DFT (PBEsol) gives TaAl₅ [P6₃22] (remark: without LO-TO splitting) a highest zone-center phonon frequency of 378 cm-1.
r2SCAN meta-GGA gives Hf₂TiCN₂ [P3̄m1] (remark: without LO-TO splitting) a highest zone-center phonon frequency of 639 cm-1.
PET-OMAD-S (machine-learned potential) gives LiMgPdSn [F4̄3m] (remark: without LO-TO splitting) a highest zone-center phonon frequency of 344 cm-1.
MACE-MPA-0 (machine-learned potential) predicts that NbRhCo₂ [P4/mmm] (remark: without LO-TO splitting) has a highest zone-center phonon frequency of 223 cm-1.
DFT (PBE) gives HfSiN2O [P21] (on the lattice of GeSiN2O) (remark: without LO-TO splitting) a highest zone-center phonon frequency of 953 cm-1.
PET-OMAD-S (machine-learned potential) predicts that VW3N4 [P-6m2] (remark: without LO-TO splitting) has a highest zone-center phonon frequency of 573 cm-1.
PET-OMAD-S (machine-learned potential) gives rock-salt CaSe [Fm-3m] (remark: without LO-TO splitting) a highest zone-center phonon frequency of 179 cm-1. Experimentally, CaSe (Fm-3m) has a highest zone-centre phonon of 168 cm⁻¹ (single crystal, infrared reflection).
DFT (PBEsol) predicts that A15 V₃Ir (remark: without LO-TO splitting) has a highest zone-center phonon frequency of 339 cm-1.
DFT (PBEsol) predicts that Au₂AgIn [P3m1] (remark: without LO-TO splitting) has a highest zone-center phonon frequency of 168 cm-1.
DFT (PBE) predicts that hcp yttrium [P6₃/mmc] ((0001)-plane biaxial strain: +1.5%) (remark: without LO-TO splitting) has a highest zone-center phonon frequency of 157 cm-1.
DFT (PBEsol) gives AlB2-type YB2 [P6/mmm] (at 4 GPa) (remark: without LO-TO splitting) a highest zone-center phonon frequency of 651 cm-1.
r2SCAN meta-GGA predicts that ScCl₂F [Immm] (remark: without LO-TO splitting) has a highest zone-center phonon frequency of 439 cm-1.
DFT (PBEsol) predicts that β-cristobalite SiO2 [I-42d] (remark: without LO-TO splitting) has a highest zone-center phonon frequency of 1111 cm-1. Measurements on SiO2 (P42/mnm) find a highest zone-centre phonon of 966.2 cm⁻¹ (Raman).
r2SCAN meta-GGA predicts that ordered Ta₀.₅Nb₀.₅C [P6̄m2] (remark: without LO-TO splitting) has a highest zone-center phonon frequency of 674 cm-1.
HSE06 hybrid DFT predicts that NaLu(SeO₄)₂ [C2/m] (remark: without LO-TO splitting) has a highest zone-center phonon frequency of 1014 cm-1.
r2SCAN meta-GGA gives monoclinic scandium oxide fluoride (remark: without LO-TO splitting) a highest zone-center phonon frequency of 677 cm-1.
DFT (PBEsol) gives D022 vanadium trialuminide (-1.6% strain applied along the [110] axis) (remark: without LO-TO splitting) a highest zone-center phonon frequency of 420 cm-1.
DFT (PBEsol) gives antifluorite dimagnesium stannide (+2% biaxial strain in (001), no Poisson relaxation) (remark: without LO-TO splitting) a highest zone-center phonon frequency of 212 cm-1. Experiment gives unstrained Mg2Sn (antifluorite, Fm-3m) a highest zone-centre phonon of 221 cm⁻¹ (ceramic, 300 K, Raman spectroscopy).
DFT (PBEsol) gives fluorite CdF2 [Fm-3m] (-2% uniaxial strain along [001]) (remark: without LO-TO splitting) a highest zone-center phonon frequency of 327 cm-1. Experimentally, unstrained CdF2 (Fm-3m) has a highest zone-centre phonon of 315 cm⁻¹ (300 K, Raman scattering).
PET-OMat-S (machine-learned potential) gives TaRhAl₂ [P4/mmm] (remark: without LO-TO splitting) a highest zone-center phonon frequency of 344 cm-1.
r2SCAN+rVV10 gives CaGeP₂S₆ [P2₁] (remark: without LO-TO splitting) a highest zone-center phonon frequency of 634 cm-1.
DFT (PBEsol) predicts that CaPd2Si2 [I4/mmm] (remark: without LO-TO splitting) has a highest zone-center phonon frequency of 399 cm-1.
HSE06 hybrid DFT predicts that Cs₂TlSb [Fm3̄m] (remark: without LO-TO splitting) has a highest zone-center phonon frequency of 75 cm-1.
r2SCAN meta-GGA gives strontium carbonate [P6₃mc] (remark: without LO-TO splitting) a highest zone-center phonon frequency of 1473 cm-1. In experiments on SrCO3 (Pnma), the highest zone-centre phonon is 1546 cm⁻¹ (298 K, Raman spectroscopy).
PET-MAD-S 1.6 (machine-learned potential) predicts that Ti₂PtAl [P3m1] (remark: without LO-TO splitting) has a highest zone-center phonon frequency of 328 cm-1.
DFT (PBEsol) predicts that wurtzite aluminium nitride (under 10 GPa pressure) (remark: without LO-TO splitting) has a highest zone-center phonon frequency of 753 cm-1. Measurements on AlN (F-43m) find a highest zone-centre phonon of 646 cm⁻¹ (film, infrared spectroscopic ellipsometry).
SevenNet-0 (machine-learned potential) predicts that NbAgCuAl [P4mm] (remark: doubtful: it relaxed to a cell whose proportions differ from the given one's by over 8%; without LO-TO splitting) has a highest zone-center phonon frequency of 377 cm-1.
PET-OMAD-S (machine-learned potential) predicts that ordered Hg₀.₅Zn₀.₅Te [P4̄m2] (remark: without LO-TO splitting) has a highest zone-center phonon frequency of 173 cm-1.
DFT (PBEsol) gives β-silver monoiodide [P6₃mc] (remark: without LO-TO splitting) a highest zone-center phonon frequency of 124 cm-1. Experimentally, AgI (P63mc) has a highest zone-centre phonon of 112 cm⁻¹ (nanostructure, Raman scattering).
DFT (PBEsol) gives anatase-type zirconium(IV) oxide (+3% biaxial strain in (001), no Poisson relaxation) (remark: without LO-TO splitting) a highest zone-center phonon frequency of 530 cm-1. In experiments on unstrained ZrO2 (monoclinic, P21/c), the highest zone-centre phonon is 753 cm⁻¹ (powder, Raman spectroscopy).
DFT (PBEsol) predicts that wurtzite cadmium monoxide [P6₃mc] (remark: without LO-TO splitting) has a highest zone-center phonon frequency of 436 cm-1. In the lab, CdO (rocksalt, Fm-3m) shows a highest zone-centre phonon of 262 cm⁻¹ (infrared measurements).
PET-OMAD-S (machine-learned potential) gives LiPdGa2 [Fm-3m] (remark: without LO-TO splitting) a highest zone-center phonon frequency of 351 cm-1.